{"compound": "U(PO4)F2", "space_group": "Pmmn", "method": "r2SCAN+rVV10", "average net Bader charge per U atom [e]": 3.09, "average net Bader charge per P atom [e]": 3.91, "average net Bader charge per O atom [e]": -1.44, "average net Bader charge per F atom [e]": -0.61}
{"compound": "CdHgO2", "space_group": "#12", "system": "at 300 K", "method": "DFT (r2SCAN)", "median MFP of heat-carrying phonons [nm]": 56, "v_median of heat-carrying phonons [km s⁻¹]": 2.2, "τ_median of heat-conducting phonons [ps]": 27}
{"compound": "Mg5YLa2", "space_group": "#139", "method": "DFT (r2SCAN)", "magnetic moment per atom [μB per atom]": 0.05}
{"compound": "PtFeNa4O6", "space_group": "#5", "method": "r2SCAN+U", "N(EF) with SOC [per eV per atom]": 0.44}
{"compound": "C4H14N2O6P2Zn2", "space_group": "#14", "method": "r2SCAN+rVV10", "conduction-band effective mass 2° off the bc-plane normal [m_0]": 33, "electron effective mass perpendicular to that direction [m_0]": 0.89}
{"compound": "SiF4", "space_group": "C2/c", "system": "on the lattice of GeF4", "method": "GW (G₀W₀@r2SCAN)", "theoretical band gap Eg [eV]": 13.17}
{"compound": "Zr2HfSTe5", "space_group": "#8", "system": "ultrathin sheet, 2 layers", "method": "HSE06+D3(BJ)", "theoretical band gap Eg [eV]": 0.00}
{"compound": "Mo4W2TaTi2", "space_group": "#12", "method": "r2SCAN+SOC", "density of states within about 0.2 eV of the Fermi energy [states/eV per atom]": 0.735}
{"compound": "PbTe2", "space_group": "#140", "system": "+6.75% shear strain between [110] and [001]", "method": "DFT (r2SCAN)", "lowest optical phonon frequency at Γ (imaginary shown as negative) [cm^-1]": -28.84}
{"compound": "TaSe2I2", "space_group": "C2/m", "method": "r2SCAN+rVV10", "energy above the hull (EAH) [meV per atom]": 33, "crystal binding energy relative to isolated atoms [eV atom⁻¹]": 3.92, "theoretical density [g/cm^3]": 6.54, "energy of formation including the spin-orbit interaction [eV atom⁻¹]": -0.574}
{"compound": "lithium manganate", "space_group": "#12", "method": "r2SCAN+U", "mean atomic volume [A^3/atom]": 10.1, "observed": "LiMn2O4 (Fd-3m): volume = 10.01 Å³/atom (295 K, diffraction)"}
{"compound": "CuCaN", "space_group": "#131", "system": "Ca-on-Cu antisite, in the growth that favours it most", "method": "r2SCAN with HSE06 band edges", "remark": "further charges may be stable", "formation energy with the Fermi level at midgap [eV]": 1.32}
{"compound": "CoZrSi", "space_group": "#62", "method": "MVS", "density of states within about 0.4 eV of the Fermi energy [states/eV per atom]": 0.686}
{"compound": "Ni2Te", "space_group": "#63", "method": "r2SCAN+rVV10", "energy per unit area required to peel a layer from the bulk [meV/Å²]": 29.37}
{"compound": "C28H26N4O10S2", "space_group": "#2", "method": "r2SCAN+rVV10", "electric field gradient Vzz at S [×10²¹ V/m²]": 16.0, "electric field gradient asymmetry η at the sulfur nucleus": 0.70, "magnitude of the S quadrupole coupling constant [MHz]": 26.8, "highest nuclear quadrupole resonance frequency of sulfur [MHz]": 14.4}
{"compound": "IrCrAlO6", "space_group": "#102", "method": "r2SCAN+U", "band gap pressure coefficient [meV/GPa]": -3.3, "theoretical bandgap volume deformation potential αV [eV]": 0.79, "theoretical volume deformation potential of the minimum direct band gap [eV]": 0.76, "d ln μ/d ln V of the magnetic moment μ": 1.14, "B [GPa]": 241}
{"compound": "PdTi2N", "space_group": "#194", "method": "DFT (LDA)", "density of states within about 0.2 eV of the Fermi energy [states/eV per atom]": 0.820}
{"compound": "SnZnAgRu", "space_group": "#216", "method": "DFT (r2SCAN)", "theoretical band gap Eg [eV]": 0.00}
{"compound": "infinite-layer CuCaO2", "method": "SevenNet-0 (machine-learned potential)", "lowest optical phonon frequency at Γ (imaginary shown as negative) [cm^-1]": 112.9}
{"compound": "Sn3Hf2Sc4N3", "space_group": "#15", "method": "DFT (r2SCAN)", "DOS at the Fermi level [per eV per atom]": 0.33}
{"compound": "Co2Tl3KCl8", "space_group": "#164", "method": "r2SCAN+U+rVV10", "m* of holes parallel to the (001) plane [m_0]": 9.0, "hole effective mass along c [m_0]": 11}
{"compound": "TaCr2", "space_group": "Fd-3m", "system": "Mg substituting for Ta, 1 in 8", "method": "DFT (r2SCAN)", "unit-cell parameter a [Å]": 6.887, "average distance from the impurity site to the 16 nearest atoms [Å]": 2.875, "relative change in volume per atom [%]": -0.268}
{"compound": "Ba2Se3", "space_group": "I41md", "system": "(110) surface, 6.4 Å film", "method": "hybrid DFT (HSE06)", "γ_surf [J m-2]": 0.41}
{"compound": "Ni2MgLa2", "space_group": "#127", "method": "DFT (r2SCAN)", "pressure coefficient of the highest-frequency mode [cm-1/GPa]": 3.5, "mode Grüneisen parameter γ of the highest optical phonon": 0.93, "minimum mode Grüneisen parameter γ_min (ω ≥ 50 cm-1)": 0.7, "B [GPa]": 56}